Experimental results

compound, source, unit-cell volume
"MnSnRh2 (Fm-3m, 16 atoms per cell, diffraction)", lab-measured, "243.2 Å³, or 15.20 Å³ per atom"
"Mg2Y (hexagonal, hP12, P63/mmc, Z = 4)", lab-measured, "309.5 Å³, or 25.79 Å³ per atom"
"ZrAlCo2 (Fm-3m, Z = 4)", lab-measured, "224.5 Å³, or 14.03 Å³ per atom"
"Y (P63/mmc, 2 atoms per cell, literature value to which the La-Y film series was scaled)", lab-measured, "66.06 Å³, or 33.03 Å³ per atom"
"Na4P2H4CO9 (P-4, 40 atoms per cell, diffraction)", lab-measured, "466.1 Å³, or 11.65 Å³ per atom"
"ZrRu (Pm-3m, Z = 1, diffraction)", lab-measured, "34.42 Å³, or 17.21 Å³ per atom"
"Cr2MnS4 (spinel structure, Fd-3m, 56 atoms per cell)", lab-measured, "1015 Å³, or 18.13 Å³ per atom"
"Ba2DyBiO6 (Fm-3m, Z = 4, diffraction)", lab-measured, "632.3 Å³, or 15.81 Å³ per atom"
"BaHI (P4/nmm, 6 atoms per cell, diffraction)", lab-measured, "172.4 Å³, or 28.73 Å³ per atom"
"PbBPO5 (P3121, Z = 3, X-ray diffraction)", lab-measured, "284.1 Å³, or 11.84 Å³ per atom"
"CrO2 (P42/mnm, Z = 2, diffraction)", lab-measured, "57.01 Å³, or 9.50 Å³ per atom"
"V5Si3 (D8_8, P63/mcm, Z = 2)", lab-measured, "213.5 Å³, or 13.34 Å³ per atom"
"ZnGa2O4 (cubic spinel, Fd-3m, 56 atoms per cell, powder, x-ray diffraction)", lab-measured, "579.1 Å³, or 10.34 Å³ per atom"
"Na8Ga2O7 (P21/c, 68 atoms per cell, diffraction)", lab-measured, "909.6 Å³, or 13.38 Å³ per atom"
"BeO (wurtzite, P63mc, Z = 2)", lab-measured, "27.65 Å³, or 6.91 Å³ per atom"
"Ce3PtIn11 (tetragonal Ce3PdIn11 type, P4/mmm, 15 atoms per cell, single crystal, single-crystal X-ray diffraction)", lab-measured, "370.1 Å³, or 24.67 Å³ per atom"
"BaRu4Sb12 (Im-3, Z = 2, powder, X-ray diffraction)", lab-measured, "808.3 Å³, or 23.77 Å³ per atom"
"SmCrO3 (Pm-3m, 5 atoms per cell, diffraction)", lab-measured, "57.51 Å³, or 11.50 Å³ per atom"
"Na2Te (antifluorite, Fm-3m, Z = 4)", lab-measured, "393.7 Å³, or 32.81 Å³ per atom"
"K2TcF6 (P-3m1, 9 atoms per cell, single crystal, 213 K, single-crystal X-ray diffraction)", lab-measured, "134.2 Å³, or 14.91 Å³ per atom"
"NaVPO4F (Pna21, 64 atoms per cell, synchrotron powder XRD)", lab-measured, "851.1 Å³, or 13.30 Å³ per atom"
"VP3H2O10 (P21/c, Z = 4, diffraction)", lab-measured, "739.6 Å³, or 11.56 Å³ per atom"
"AlVFe2 (Fm-3m, Z = 4, powder X-ray diffraction)", lab-measured, "191.4 Å³, or 11.96 Å³ per atom"
"GdMgAu (P-62m, 9 atoms per cell, diffraction)", lab-measured, "204.4 Å³, or 22.72 Å³ per atom"